First-principles data

DFT-r2SCAN gives cubic Y$_2$Tc$_2$O$_7$ (Fd$\bar{3}$m) an effective mass of electrons of 4.60 m0. DFT-r2SCAN predicts that lutetium at the tin position in fluorite-type PtSn$_2$ (1 in 16) has a DOS near E$_F$ (about ±0.4 eV) of 0.323 states/eV per atom. DFT-r2SCAN predicts that hexagonal LaRh$_6$Ge$_3$Sb (P$\bar{6}$m2) has a cell volume per atom of 16.5 Å^3/atom. MACE-MPA-0 (machine-learned potential) gives cubic Au$_7$Ge (Fm$\bar{3}$m) an enthalpy of formation of 0.05 eV/atom. r2SCAN+rVV10 gives trigonal Tl$_2$SrSb$_4$Si$_4$O$_{20}$ (P$\bar{3}$1m) (temperature: 300) a κ$_{ph}$ ∥ c (300 K, BTE, r2SCAN) of 0.50 W/(m K). r2SCAN+rVV10 predicts that Mg (0001)/ε-GaSe (0001) (remark: this method failed a lab check: work of separation) has a work per unit area to separate the interface into two free surfaces of 0.239 J m-2. r2SCAN+D4 gives rhombohedral Y$_3$N$_2$F$_2$ (R$\bar{3}$m) an optical transmission window width above the lowest-energy plasmon of 1.27 eV, an energy width of the hyperbolic regime of 1.26 eV, a metric chroma (C*) of 30, a L* value of 66, an a* (redness/greenness) of -2 and a CIE 1976 colour parameter b* of 29. DFT-r2SCAN predicts that monoclinic Y$_5$Ta$_2$O$_{12}$ (C2/m) has a fraction of daylight transmitted by a 10-nm-thick film of 97 %, a spectral extent of optical hyperbolicity of 1.04 eV and an avg. Im ε$_{inter}$ for λ from 800 to 2500 nm of 0.01. DFT-r2SCAN gives WMnIr6 (P4/mmm) an unscreened Drude plasma energy of 5.42 eV, a lowest bare plasma energy over all polarisations of 4.87 eV, an absorptance averaged over the solar spectrum in the opaque limit of 34 %, a fraction of daylight transmitted by a 10-nm-thick film of 8 %, a spectral extent of optical hyperbolicity of 0.00 eV and an avg. Im ε$_{inter}$ for λ from 800 to 2500 nm of 49. DFT-r2SCAN predicts that monoclinic Mg$_4$Pt$_3$AuGa$_2$ (C2) has a DOS near E$_F$ (about ±0.4 eV) of 0.298 states/eV per atom, a frequency of the highest optical mode at Γ in the computed cell of 291.1 1/cm and a ΔE$_{mix}$ vs. Immm Mg$_2$Pt$_2$Ga and Immm Mg$_2$Au$_2$Ga of -5.926 meV per atom. DFT-r2SCAN predicts that orthorhombic Y$_6$NiCu$_2$ (Immm) has a cell volume per atom of 24.6 Å^3/atom. vdW-DF2 predicts that MnAl2O4 spinel (Fd-3m) has a B$_0$ of 171 GPa. When it is measured, the bulk modulus is 200 GPa (single crystal, Brillouin scattering). DFT-r2SCAN predicts that orthorhombic TaRuP (Pnma) has a net magnetic moment μ of 0.00 μB/atom. DFT-r2SCAN predicts that orthorhombic ThIrSb (Pnma) (remark: without scattering by electrons; metallic, and in good metals electrons carry most of the heat; the lattice part leaves out scattering by electrons, so may be too high) has a phononic thermal conductivity κ$_{ph}$ parallel to the crystallographic a axis at 300 K from the BTE at the r2SCAN level of 1.21 W/(m K), a lattice thermal conductivity along the b axis at 300 K (BTE, r2SCAN) of 1.88 W/(m K), a κ$_{ph}$ ∥ c (300 K, BTE, r2SCAN) of 1.50 W/(m K), a direction-averaged phonon thermal conductivity of the isotopically pure crystal at 300 K from the Boltzmann transport equation with r2SCAN of 1.53 W/(m K) and a largest principal value of the r2SCAN BTE lattice thermal conductivity tensor at 300 K of 1.88 W/(m K). r2SCAN+rVV10 predicts that aluminum at the manganese position in monoclinic Mn$_2$VPO$_7$ (Cm) (1 in 8) (remark: doubtful: it includes the strain energy of another functional's geometry) has a substitution energy of -2.18 eV. SOGGA11 gives zinc at the aluminum position in MoSi2-type Au$_2$Al (I4/mmm) (1 in 16) (remark: doubtful: it includes the strain energy of another functional's geometry) a substitution energy of 0.70 eV. r2SCAN+U gives orthorhombic LaMnHfO$_5$ (Pna2$_1$) a calculated minimum vertical gap between the valence and conduction bands of 1.46 eV. DFT-HSE06 gives tantalum at the hafnium position neighboring aluminum at the hafnium position in monoclinic HfO$_2$ (remark: the host may rearrange around Al_Hf–Ta_Hf(+2); shallow levels aren't counted) a max. stable charge state of 2 e. DFT-r2SCAN predicts that monoclinic ZnIn (P2$_1$/m) has an unscreened Drude plasma energy of 8.64 eV, a lowest bare plasma energy over all polarisations of 7.76 eV, a lowest plasmon energy of 11.40 eV, a localized surface plasmon resonance quality factor −ε$_1$/ε$_2$ at 633 nm of 1.0, an absorptance averaged over the solar spectrum in the opaque limit of 18 % and a fraction of daylight transmitted by a 10-nm-thick film of 11 %. DFT-r2SCAN gives Sc4In2N3 (R-3m) a B$_0$ of 124 GPa. DFT-HSE06 predicts that trigonal Tl$_3$Zn$_2$VF$_9$ (P$\bar{3}$m1) has a calculated E$_{gap}$ of 2.56 eV. DFT-r2SCAN gives laffittite (AgHgAsS$_3$) a B$_0$ of 36 GPa. TASK gives orthorhombic Ca$_2$Co$_4$B$_4$ON (Cmmm) (-2.4% uniaxial strain along [100]) a DOS near E$_F$ (about ±0.4 eV) of 0.447 states/eV per atom. DFT-r2SCAN gives trigonal Ce$_2$PaO$_6$ (P$\bar{3}$m1) a density of states at the Fermi energy including spin-orbit interaction of 0.61 per eV per atom. MACE-MPA-0 (machine-learned potential) predicts that orthorhombic Mg$_2$Zn$_2$STe$_3$ (Pmm2) has an enthalpy of formation of -0.76 eV/atom. r2SCAN+rVV10 gives Cs (100)/NdGa$_2$ (10$\bar{1}$2) a work per unit area to separate the interface into two free surfaces of 1.07 J m-2, a closest atomic contact across the interface of 3.71 Å and a junction contact potential of -2.24 eV. Boltzmann equation in r2SCAN gives MgBe2H6 (P-31m) (temperature: 300) a κ$_l$,avg at T = 300 K (r²SCAN) of 16.3 W/(m K), a lowest principal lattice thermal conductivity at 300 K from the phonon Boltzmann equation with r2SCAN force constants of 14.98 W/(m K), a lattice thermal conductivity anisotropy ratio κ$_{max}$/κ$_{min}$ at 300 K (BTE, r2SCAN) of 1.27, an average phonon broadening relative to mode frequency at 300 K from the BTE with the r2SCAN functional of 3.21 % and a fraction of the phonon thermal conductivity carried by interband tunneling at 300 K (r2SCAN BTE) of 2.66 %. r2SCAN+rVV10 predicts that tetragonal Ba$_4$NTe$_2$ (I4/mmm) has an absorption cross section per unit volume of a small sphere in water from 400 to 700 nm of 6.2 μm²/μm³ and an absorption cross section per unit volume of a small sphere in water from 700 to 1350 nm of 19 μm²/μm³. DFT-r2SCAN predicts that orthorhombic Ca$_2$Al (Pnma) has a N(E$_F$) of 0.74 per eV per atom. r2SCAN+rVV10 with HSE06 band edges predicts that lithium at the magnesium position in orthorhombic Ba$_2$MgBiSb (Cmc2$_1$) (in the growth that favours it most) has a defect formation energy ΔH$_D$,q (q = 0, E$_F$ = E$_V$) of 0.88 eV and a defect formation energy ΔH$_D$,q (q = -1, E$_F$ = E$_V$) of 0.91 eV. DFT-PBEsol predicts that tetragonal CoCuAuNi$_2$ (P4mm) (+0.8% biaxial strain in the (001) plane) has a cell volume per atom of 12.0 Å^3/atom. r2SCAN+DMFT at 600 K, paramagnetic gives cubic NbV$_2$O$_7$ (Pa$\bar{3}$) a DMFT mass enhancement of 1.35, an equal-time local moment from DMFT of 1.48 Bohr magnetons, a DMFT local moment m$_{loc}$ on long timescales of 0.26 Bohr magnetons and a PM-state E$_{gap}$ (DMFT) of 0.0 eV.